CaLaNiSi in R3m, rhombohedral was studied in r2SCAN+rVV10, where its bulk modulus B equals 34 GPa.
Within r2SCAN0, GaInS3 in R3m, rhombohedral is found to have a calculated minimum direct band gap of 2.511 eV. Experimentally, GaInS3 (P61) has a band gap of 2.73 eV (imaging spectroscopic ellipsometry).
Within r2SCAN, Ir2Mg2RhY3Zn in Amm2, orthorhombic is found to have a nearest-neighbour bond length d(Rh–Zn) of 2.61 Å, a nearest-neighbour bond length d(Mg–Rh) of 2.68 Å, a nearest-neighbour bond length d(Ir–Zn) of 2.77 Å, a nearest-neighbour bond length d(Y–Rh) of 2.88 Å and a nearest-neighbour bond length d(Y–Ir) of 2.93 Å.
Within r2SCAN+rVV10, a-Hf22.3Si8.5Al3O66.2 (remark: a learned potential made the glass; this method failed its lab check; its conductivities tend to be low) is found to have an Allen–Feldman (AF) thermal conductivity at T = 300 K of 0.721 W/m·K and a thermal diffusivity D at T = 300 K of 0.305 mm²/s.
Within HSE06 with spin–orbit coupling, the In0.6875Ga0.3125As0.25P0.75/InP heterojunction, pseudomorphic on InP(001) is found to have an electron barrier from the first layer into the second layer of 0.053 eV, a hole barrier from the first layer into the second layer of 0.199 eV, a calculated band gap Eg of the first layer of 1.131 eV and a calculated band gap Eg of the second layer of 1.384 eV.
Within r2SCAN, L12 FePd3(110) surface in Pm-3m, cubic (outermost layer half a layer of FePd, subsurface 2 Pd) is found to have a perpendicular relaxation of the outermost iron atoms away from the slab's central plane of -0.30 Å and a perpendicular relaxation of the outermost palladium atoms away from the slab's central plane of -0.10 Å.
CoCrCuO4 in P4122, tetragonal was studied in r2SCAN+U, where its fully spin-polarised energy range at the top of the valence band equals 0.54 eV and its absolute difference between majority- and minority-spin CBM energies equals 2.57 eV.
Ba3FeO4 in R-3c, rhombohedral was studied in r2SCAN+U and HSE06, where its ωLO,max equals 644 cm-1.